At the DFT (PBEsol) level, D019 ZrNi3 (P63/mmc) (compare: elements) shows a volume calculated with the PBEsol functional of 12.62 Å³ per atom and an E_form at the PBEsol level of -0.493 eV atom⁻¹. Measurements on it find a volume of 13.27 Å³/atom (diffraction).